Computed values

Calculations on AlCd2AgTe4 [I-42m] with HSE06+D3 yield a calculated band gap of 1.97 eV. With HSE, we obtain for PtRhNiAl3 [P4mm] a calculated band gap of 0.00 eV. With HSE, we obtain for SrBiO3 [P42/n] a calculated band gap of 1.11 eV. Calculations on a (001)-oriented Pd2AsSe surface [P21/c] (14.2 Å slab) with r²SCAN yield a calculated band gap of 0.00 eV. With AK13, we obtain for Bi2Mg2Ca [P-3m1] a calculated band gap of 1.66 eV. Calculations on TiSiO4 [I41/a] with GGA-PBEsol yield a calculated band gap of 2.54 eV. Calculations on Zn3SrTl4F12 [Im-3m] with HSE yield a calculated band gap of 5.27 eV. Calculations on Al7Ga2V2 [C2/m] with r²SCAN yield a calculated band gap of 0.00 eV. With HSE, we obtain for Ga2CaSiN4 [I-42m] (P = 12 GPa) a calculated band gap of 3.54 eV. Calculations on Sr4AsP2 [I-42d] with HSE yield a calculated band gap of 0.00 eV. With HSE12s, we obtain for GaAl3N3As [P3m1] a calculated band gap of 0.00 eV. With GW (G0W0@r²SCAN), we obtain for KCuH3 [I4/mmm] (on the lattice of KAuH3) a calculated band gap of 2.57 eV. Calculations on InLaSeS [Pm] with TM (remark: doubtful: the gap is so narrow that the bands may be crossed or inverted) yield a calculated band gap of 0.13 eV. With r²SCAN, we obtain for Pb2ZnFeO6 [R3] (uniaxial strain ε = -1.5% along [0001]) a calculated band gap of 0.00 eV. With HSE, we obtain for a (110) thin film of AgBSe2 (roughly 8 angstroms thick, using the ordered phase's crystallographic axes) a calculated band gap of 2.44 eV. With HSE, we obtain for La2RhPd4Sb3 [P-4m2] a calculated band gap of 0.00 eV. Calculations on Y2CeLi3Se6 [C2/m] with HSE yield a calculated band gap of 2.41 eV. With HSE, we obtain for ordered AlSb0.25P0.75 [P-43m] a calculated band gap of 1.22 eV. With r²SCAN, we obtain for CuAlPd2 [Pmma] (superlattice, 4/4 stacking) a calculated band gap of 0.00 eV. Calculations on Ni2Y3La [C2/m] with r²SCAN yield a calculated band gap of 0.00 eV. Calculations on a (10-10)-oriented AuYSi surface [P-62m] (18.0 Å slab) with HSE12 yield a calculated band gap of 0.00 eV. With r²SCAN, we obtain for FeThC [P42/mmc] a calculated band gap of 0.00 eV. Calculations on Li2Ag5Cd5 [P3m1] with r²SCAN+rVV10 yield a calculated band gap of 0.00 eV. Calculations on HgNa2OCl2 [Cmcm] with HSE yield a calculated band gap of 4.56 eV. With r²SCAN, we obtain for InMg2SrO [P4/mmm] a calculated band gap of 0.00 eV. With r²SCAN, we obtain for Hf5Rh2In4 [Pbam] a calculated band gap of 0.00 eV. In the lab, Sr2FeNbO6 (cubic double perovskite, Fm-3m) shows a band gap of 2.06 eV. Calculations on strontium iron niobate [C2/m] with HISS (remark: not the ground state) yield a calculated band gap of 3.69 eV. Calculations on a (110)-oriented ordered Ba0.5Sr0.5 surface [Fd-3m] (10.1 Å slab) with HSE yield a calculated band gap of 0.00 eV. With HSE, we obtain for ordered Sr0.5Ca0.5AuGa [P-3m1] (uniaxial strain ε = -2% along [0001]) a calculated band gap of 0.00 eV. Experiment gives CrSb2 (Pnnm) a band gap of 0.1 eV (single crystal, activated resistivity). With PBE0, we obtain for marcasite chromium diantimonide a calculated band gap of 0.00 eV. With revTPSS, we obtain for SrVSbO6 [P-1] (P-1 order with 33% unlike pairs) a calculated band gap of 2.66 eV. With HSE, we obtain for MoMg3O6 [R3] a calculated band gap of 3.85 eV.